{"formula": "NaSrTlSn", "sg": "F-43m", "xc": "HSE06", "computed Eg^dir [eV]": 0.55, "computed Eg (with SOC) [eV]": 0.00}
{"formula": "chalcopyrite MgGeSb2", "xc": "HSE06", "computed Eg^dir [eV]": 1.00, "computed Eg (with SOC) [eV]": 0.82, "computed Eg^dir (with SOC) [eV]": 0.82}
{"formula": "ScBi2Na3Se6", "sg": "C2/m", "xc": "HSE06", "computed Eg^dir [eV]": 2.49, "computed Eg (with SOC) [eV]": 1.61, "computed Eg^dir (with SOC) [eV]": 1.91}
{"formula": "BaGa2GeS6 (BGGS)", "sg": "P1", "xc": "HSE06", "computed Eg^dir [eV]": 3.93, "computed Eg (with SOC) [eV]": 3.89, "density [g/cc]": 3.76, "energy relative to the most stable decomposition products [meV per atom]": 9, "experiment": "BaGa2GeS6 (trigonal, R3): band gap 3.23 eV, band gap 3.26 eV, density 3.89 g/cm³ (X-ray density)"}
{"formula": "LuNa3Cl6", "sg": "R-3", "xc": "HSE06", "computed Eg^dir [eV]": 6.94, "computed Eg (with SOC) [eV]": 6.88}
{"formula": "ZnCuP", "sg": "C2", "xc": "HSE06", "computed Eg^dir [eV]": 1.53, "computed Eg (with SOC) [eV]": 0.26, "computed Eg^dir (with SOC) [eV]": 1.53}
{"formula": "CoS2H", "sg": "P2_1/m", "xc": "HSE06", "computed Eg^dir [eV]": 2.11, "computed Eg (with SOC) [eV]": 1.93}
{"formula": "TlSr2YBr8", "sg": "P2/m", "xc": "r²SCAN+rVV10", "computed Eg^dir [eV]": 3.77, "computed Eg (with SOC) [eV]": 3.67}
{"formula": "Bi4O7", "sg": "P-1", "xc": "HSE06", "computed Eg^dir [eV]": 2.32, "experiment": "band gap 1.89 eV (optical gap quoted from earlier work)"}
{"formula": "CaPa2Se6", "sg": "C2/m", "xc": "HSE06", "computed Eg^dir [eV]": 2.35, "computed Eg (with SOC) [eV]": 2.15, "computed Eg^dir (with SOC) [eV]": 2.17}
{"formula": "alpha-VBiPbO5", "xc": "HSE06", "computed Eg^dir [eV]": 4.06, "computed Eg (with SOC) [eV]": 3.82}
{"formula": "SrW2O6", "sg": "C2/m", "xc": "GW (G₀W₀@r²SCAN)", "computed Eg^dir [eV]": 1.74, "VBM splitting between the two spin channels [eV]": 3.61, "magnitude of the conduction-band-edge exchange splitting [eV]": 0.16, "quasi-particle pole strength at the valence band top": 0.72, "Z factor at the conduction band edge": 0.73}
{"formula": "Pr3Cu2CmO8", "sg": "P4mm", "xc": "HSE06", "remark": "4f levels left out", "computed Eg^dir [eV]": 1.83}
{"formula": "AgSi2SbAs2", "sg": "Cmc2_1", "xc": "HSE06+D3", "computed Eg^dir [eV]": 1.08, "density [g/cc]": 5.23, "energy relative to the most stable decomposition products [meV per atom]": 165}
{"formula": "UKCs2S4", "sg": "P2/m", "xc": "HSE06", "computed Eg^dir [eV]": 2.24}
{"formula": "CeBrCl3", "sg": "C2/m", "xc": "HSE06", "computed Eg^dir [eV]": 1.79, "computed Eg (with SOC) [eV]": 1.58, "computed Eg^dir (with SOC) [eV]": 1.60}
{"formula": "NaOsOCl4", "sg": "C2/m", "xc": "HSE06", "computed Eg^dir [eV]": 1.52}
{"formula": "ScCuEuTe3", "sg": "Cmcm", "xc": "HSE06", "computed Eg^dir [eV]": 0.95}
{"formula": "MnCaLi3N3", "sg": "R-3", "xc": "HSE06", "computed Eg^dir [eV]": 2.77, "experiment": "band gap 1.19 eV (powder, diffuse reflectance)"}
{"formula": "NiEuAtO6", "sg": "P312", "xc": "r²SCAN+U", "computed Eg^dir [eV]": 0.25, "computed Eg (with SOC) [eV]": 0.10}
{"formula": "K3AlO3", "sg": "C2/m", "xc": "HSE06", "computed Eg^dir [eV]": 4.62}
{"formula": "NpFe2Na2O6", "sg": "Cm", "xc": "HSE06", "computed Eg^dir [eV]": 2.05}
{"formula": "NbTiLiO5", "sg": "I4/m", "xc": "HSE06", "computed Eg^dir [eV]": 3.50}
{"formula": "SrMg2As2", "sg": "P-3m1", "xc": "HSE06", "computed Eg^dir [eV]": 2.32}
{"formula": "SnSrP2", "sg": "I-42d", "xc": "HSE06+D3", "computed Eg^dir [eV]": 1.74, "density [g/cc]": 4.30, "energy relative to the most stable decomposition products [meV per atom]": 127}
{"formula": "PbSb2O6-type strontium metaantimonate", "sg": "P-31m", "xc": "HSE06", "computed Eg^dir [eV]": 5.06, "computed Eg (with SOC) [eV]": 4.83, "computed Eg^dir (with SOC) [eV]": 5.06, "experiment": "band gap 5.0 eV (powder, optical)"}
{"formula": "Ag2ZnSnTeS3", "sg": "Cm", "xc": "HSE06", "computed Eg^dir [eV]": 0.91, "computed Eg (with SOC) [eV]": 0.89, "computed Eg^dir (with SOC) [eV]": 0.89}
{"formula": "BaTe", "sg": "Pm-3m", "xc": "HSE06", "computed Eg^dir [eV]": 1.71}
{"formula": "CoTeO4", "sg": "P2_1/c", "xc": "HSE06", "computed Eg^dir [eV]": 2.01, "computed Eg (with SOC) [eV]": 2.01, "experiment": "band gap 2.42 eV (dirutile-type monoclinic, optical absorption spectroscopy)"}
{"formula": "MnRbH3", "sg": "P6_3/mmc", "xc": "HSE06", "computed Eg^dir [eV]": 2.36}
{"formula": "K3LiNp2O6", "sg": "C2/m", "xc": "HSE06", "computed Eg^dir [eV]": 3.33}
{"formula": "HgMgTe2", "sg": "P3m1", "xc": "HSE06", "computed Eg^dir [eV]": 1.04, "computed Eg (with SOC) [eV]": 0.77, "computed Eg^dir (with SOC) [eV]": 0.77}